When orthorhombic YPdZn (Pnma, orthorhombic) is calculated with r2SCAN, the rigidity modulus is 24.2 GPa, the E is 67.0 GPa, the Poisson's ratio ν is 0.39, the calculated density is 7.44 g/cm3, the bulk modulus is 96.8 GPa and the universal anisotropy factor A$_U$ is 2.5.
We ran HSE06 on tetragonal BaMn$_2$Sn$_2$ (I4/mmm, tetragonal) (under +2.25% shear between [100] and [001]) and found that its wavenumber of the lowest-lying optical phonon at the Brillouin zone centre (negative if imaginary) is 36.81 1/cm.
We ran the RPA on the spins' coupling (on r2SCAN+U's orbitals) on Rb2MnO4 (Pnma) (remark: too small to rank the orders) and found that its RPA ferromagnetic stabilization energy is -2 meV per magnetic atom.
We ran MACE-MPA-0 (machine-learned potential) on cubic Eu$_2$FeH$_6$ (Fm$\bar{3}$m, cubic) (+1% equibiaxial strain in (001)) and found that its wavenumber of the lowest-lying optical phonon at the Brillouin zone centre (negative if imaginary) is 111.8 1/cm.
We ran B3LYP on tetragonal ThOSe (P4/nmm, tetragonal) (r2SCAN-optimized structure) and found that its theoretical band gap is 2.2 eV. Measurements on ThOSe (P4/nmm) find a band gap of 1.65 eV (single crystal, single-crystal optical absorption).
We ran r2SCAN on tetragonal TiNiCo$_2$ (P4/mmm, tetragonal) (in the TiRhCo$_2$ lattice) (remark: doubtful) and found that its total magnetic moment per atom is 0.5 μB per atom.
We ran r2SCANh on rhombohedral Zn$_{15}$Ti$_{16}$OsO$_{48}$ (R3, rhombohedral) and found that its theoretical band gap is 1.9 eV.
We ran phonons alone in r2SCAN, at 300 K on tetragonal HfPd$_6$Sn (P4/mmm, tetragonal) and found that its r2SCAN electron mean free path at room temperature is 19.1 nm.
We ran r2SCAN on Zn3V2TeO10 (P21/c) and found that its incompressibility is 70 GPa.
When BaLa2PdO5 (P4/mbm) is calculated with mTASK, the median optical transition energy is 9.004 eV.
When tetragonal PtSe (P4$_2$/mmc, tetragonal) (at T = 600 K) is calculated with r2SCAN, the cubic anharmonicity of the forces at classical thermal amplitudes as a percentage of the harmonic term is 20, the four-phonon percentage of the total scattering rate of heat-carrying phonons is 16 and the percentage of lattice thermal conductivity from wave-like tunnelling is 1.
When monoclinic CaSb$_2$O$_4$ (C2/m, monoclinic) is calculated with SevenNet-l3i5 (machine-learned potential) (remark: doubtful: it relaxed to a cell whose proportions differ from the given one's by over 8%), the cell volume per atom is 17 A^3/atom.